First-principles data

compound	symmetry	case	method	remark	result	lab value
Tl2CN2 (thallium carbodiimide)	C2/m	-	r²SCAN+rVV10	-	density 7.49 g/cm³; energy above competing phases 82 meV/atom; cohesive energy 4.33 eV/atom	-
SnCa3H2	Cmcm	-	r2SCAN	-	calculated Kane energy of the transition across the least direct gap 0.00 eV; calculated height of the onset of absorption above the band gap 0.68 eV	-
AuPO4 (gold(III) phosphate)	C2/c	-	r2SCAN	-	volume 14.2 Å³ per atom	-
(105)-oriented AlOs2B2 surface	I4/mmm	-	PBE	-	work function 4.79 eV	-
rock-salt lithium iodide	-	-	GW (G0W0@LDA)	-	calculated smallest direct gap 6.220 eV	band gap = 5.9 eV
VScH4	P4/mmm	-	r2SCAN	the magnetic order is undecided	largest atomic moment 1.22 μB; magnetisation 0.00 T; size of the spin polarisation at Fermi level 0.0 %; lead of parallel spins over the best other order -1 meV per magnetic atom	-
TbH3 (terbium trihydride)	Fm-3m	-	r2SCAN	4f levels left out	conductivity mass with 10²⁰ electrons per cm³ at 300 K 0.65 mₑ; conductivity mass with 10²⁰ holes per cm³ at 300 K 0.40 mₑ; complexity factor with 10²⁰ electrons per cm³ at 300 K 4.2; complexity factor with 10²⁰ holes per cm³ at 300 K 2.0; Seebeck coefficient without doping at 300 K on which both models of scattering agree 0 μV/K	-
BiLiS2	P-3m1	-	r²SCAN+D4	-	calculated band gap 1.68 eV	-
CoO2 (cobalt dioxide)	Ima2	-	r²SCAN+U	-	formation energy -0.63 eV per atom	-
GaInSe2	P6_3mc	isolated sheet, 4 monolayers	PBE+D3(BJ)	-	cleavage energy 0.30 J/m²	-
Be2Pt3Tb	P6/mmm	-	PBE	-	density 13.91 g/cm³; energy above competing phases -71 meV/atom; states at Fermi level 0.25 per eV per atom	-
Ni4ZnO5	I4/m	-	r2SCAN	-	largest atomic moment 1.58 μB; magnetisation 0.00 T; lead of parallel spins over the best other order -140 meV per magnetic atom	-
SrIn2O4 (strontium indate)	Fd-3m	-	PBE	-	formation energy -1.92 eV per atom	-
KLiNb2O6	P-3	-	r²SCAN+rVV10	-	net magnetic moment 0.00 μB per atom	-
Cr2O3 (chromia)	P6_322	-	r²SCAN+U	-	calculated least direct gap 2.48 eV	Cr2O3 (corundum, R-3c): smallest direct gap = 3.2 eV (film, 300 K, UV-Vis-IR absorption)
TaULiO6	P312	-	r2SCAN	-	volume 13.4 Å³ per atom	-
Rb2GeF6 (rubidium hexafluorogermanate)	P-3m1	-	r2SCAN	without LO-TO splitting	highest zone-center phonon frequency 603 cm⁻¹	-
wurtzite boron phosphide	-	-	GFN1-xTB (tight binding)	-	lowest optical phonon at the zone centre (negative if imaginary) 191.7 cm⁻¹	-
LiPt2Al4	P4/mmm	-	PBE	-	net magnetic moment 0.00 μB per atom	-
Pb4Cd3Mg2	P4/nmm	-	r2SCAN	-	volume 25.6 Å³ per atom	-
RbCaBi	Pnma	-	HSE06	-	calculated least direct gap 1.32 eV	-
VFe2Os	F-43m	-	r2SCAN	-	largest atomic moment 2.98 μB; magnetisation 1.16 T; size of the spin polarisation at Fermi level 28 %; lead of parallel spins over the best other order 71.8 meV per magnetic atom	-
defect chalcopyrite cadmium aluminum selenide	-	-	HSEsol	-	calculated least direct gap 3.07 eV; density 4.54 g/cm³; energy above competing phases -13 meV/atom	band gap = 3.07 eV (single crystal, 85 K, transmittance and reflectance), density = 4.54 g/cm³ (defect chalcopyrite)
SnSb2S2Te2	R3m	isolated sheet, number of layers: 1	rev-vdW-DF2	doubtful	surface ionization energy 4.74 eV	-
Co3O(HPO4)(PO4)(OH)	P1	-	r²SCAN+U	-	density 3.92 g/cm³	-
SnYLiBr6	P312	-	HSE06+D3	-	volume 29.8 Å³ per atom	-
AgK2AsCl6	Fm-3m	-	r²SCAN+rVV10	-	density-of-states mass of the electrons 0.89 mₑ; electron mass in the lightest direction 0.36 mₑ; electron mass in the heaviest direction 0.36 mₑ; electrons' distance to the next band at their edge 2.37 eV; density-of-states mass of the holes 1.00 mₑ; hole mass in the lightest direction 0.38 mₑ	-
LiCrC2O6	R-3	-	r2SCAN	the magnetic order is undecided	net magnetic moment 0.30 μB per atom	-
Li4S	I4_1/amd	-	LDA	-	depth of absorption at 30.4 nm by TDDFT 1057.8 nm; depth of absorption at 58.4 nm by TDDFT 53.5 nm; reflectance at 30.4 nm by TDDFT 0.02 %; reflectance at 58.4 nm by TDDFT 1.4 %; depth of absorption at 30.4 nm over that at 58.4 nm 19.8	-
MgLa5	C2/m	-	r2SCAN	-	formation energy -0.01 eV per atom	-
Pt (platinum)	-	+1.2% (001) biaxial strain	PBEsol	-	resistivity at 300 K 8.6 μΩ cm	unstrained Pt (face-centered cubic, Fm-3m): resistivity = 10.6 μΩ cm
Mg2K2SbP	Imma	-	PET-OMAD-S (machine-learned potential)	-	volume 28.1 Å³ per atom	-